Simulation summary

Calculations on Sr3CoRhO6 (C2/c, monoclinic) with r2SCAN+U shifted to the HSE06 gap yield a refractive index at 589 nm (at 26° from c) of 1.59, a refractive index at 589 nm (along b) of 1.85 and a refractive index at 589 nm (at 30° from a) of 2.82. Calculations on P2_12_12_1 KAs (001)/I4/mmm Sr4As2O (101) with r2SCAN+rVV10 with HSE06 band edges yield a valence offset (film less substrate) of 0.27 eV and a conduction offset (film less substrate) of -0.13 eV. Calculations on TiCo6Ge6 (P6/mmm) with PET-OMat-S (machine-learned potential) yield a volume of 13.0 Å³/atom. Calculations on Mg4Sn2S3Se3 (Cm, monoclinic) with MACE-MPA-0 (machine-learned potential) yield a lowest optical phonon at the zone centre (negative if imaginary) of 31.46 cm⁻¹. With r2SCAN with HSE06 band edges, we obtain for a N interstitial in ZnWN2 (P6_3/mmc, hexagonal) (in equilibrium with the competing phases the host would decompose into) (remark: further charges may be stable) a formation energy with Fermi level at valence band top (charge 0) of 3.84 eV and a formation energy with Fermi level at valence band top (charge -1) of 3.85 eV. With r2SCAN+rVV10, we obtain for Ca(N3)2·2H2O (P2_1/c, monoclinic) an energy above hull of 239 meV/atom, a cohesive energy of 4.19 eV/atom and a density of 2.08 g/cm³. With DFT-r2SCAN, we obtain for Ti2Nb5Mo4 (C2/m) an interband ε2 (0.5 eV) of 132, an interband ε2 (0.75 eV) of 63, an interband ε2 (1 eV) of 39, an interband ε2 (1.25 eV) of 32, an interband ε2 (1.5 eV) of 30 and an interband ε2 (2 eV) of 26. With DFT-r2SCAN, we obtain for Sr4Nb3O10 (I4/mmm, tetragonal) a shear modulus of 78 GPa and a Young's modulus of 202 GPa. Calculations on MgHgSn2P4 (I-4, tetragonal) with r2SCAN and r2SCAN+rVV10 yield a refractive indices for light polarised (across c) of 3.237 and a refractive indices for light polarised (along c) of 3.239. Calculations on Mg2Cu3Ge (R-3m) with DFT-r2SCAN yield a volume of 14.5 Å³/atom. With r2SCANh, we obtain for Au4SiO8 (I4_1/a, tetragonal) a formation energy of -0.59 eV/atom. With DFT-PBEsol, we obtain for Sc2GeO5 (C2/c, monoclinic) (+2% uniaxial deformation along [010]) a volume of 12.7 Å³/atom. When unstrained Sc2GeO5 (C2/c) is measured, the volume is 12.69 Å³/atom (diffraction).